When orthorhombic Ba2AgN in Cmcm, #63 is calculated with r²SCAN+rVV10, the average QTAIM atomic volume of Ba is 28.1 Å^3, the average QTAIM atomic volume of Ag is 34.8 Å^3 and the average QTAIM atomic volume of N is 19.3 Å^3.

When orthorhombic ReSe2Cl12 in Fdd2, #43 is calculated with r²SCAN+rVV10, the site-averaged Re spin moment (incl. induced contributions) is 3 μB.

When R-3m NaLuS2(10-11) on P63mc CdS(11-20) is calculated with r²SCAN+rVV10, the ideal work of separation is 0.54 J m⁻², the shortest distance across the interface is 2.56 angstrom and the interfacial dipole shift is -1.25 eV.

When Ca4RhGe in C2/c is calculated with DFT (r2SCAN), the magnetization is 0.028 T and the Fermi-level spin polarization is -12 %.

We ran DFT (r2SCAN) on monoclinic Hf6CN5 in C2/m, #12 and found that its E_f is -1.8 eV atom⁻¹.

We ran r²SCAN+rVV10 on monoclinic CsKUS3 in C2/c, #15 and found that its E above hull is 87 meV/atom, its cohesive energy of the solid is 4.45 eV atom⁻¹, its crystallographic density D_x is 4.18 g cm⁻³ and its ΔH_f (incl. SOC) is -1.630 eV atom⁻¹.

We ran r²SCAN+rVV10 on orthorhombic Al2TiS4 in Pnma, #62 and found that its crystallographic density D_x is 2.90 g cm⁻³, its ΔE vs. competing phases is 76 meV/atom and its cohesive energy of the solid is 4.84 eV atom⁻¹.

We ran DFT (r2SCAN) on cubic YRh2 in Fd-3m, #227 and found that its E_f is -0.8 eV atom⁻¹. Experimentally, YRh2 (Fd-3m) has a formation enthalpy of -196 kJ/mol (by direct-synthesis calorimetry).

When monoclinic SnNb2O6 in C2/c, #15 is calculated with DFT (r2SCAN), the average linear thermal expansivity at T = 300 K is 5.7 10⁻⁶/K, the mean CLTE, 300 K to 1000 K is 6.7 10⁻⁶/K, the fully quasi-harmonic thermal expansion coefficient at 300 K is 6.0 10⁻⁶/K, the mode-averaged Grüneisen parameter ⟨γ⟩ at T = 300 K is 0.73, the thermal pressure coefficient at 300 K is 1.8 MPa/K and the relative volume increase due to zero-point motion is 0.50 % of volume.

When Ge40Te22Se38 glass is calculated with r²SCAN+rVV10 (remark: a learned potential made the glass), the site-averaged Ge Born charge is 2.27 e, the site-averaged Se Born charge is -1.68 e and the site-averaged Te Born charge is -1.21 e.

When cubic TaMn in Pm-3m, #221 is calculated with DFT (r2SCAN), the modulus of rigidity (G) is 129 GPa and the Young's modulus of elasticity is 332 GPa.

We ran DFT (LDA) on tetragonal CoPtO4 in I41md, #109 (no spin) and found that its electronic DOS in a window of about ±0.4 eV centered on the Fermi energy is 0.810 states/eV per atom.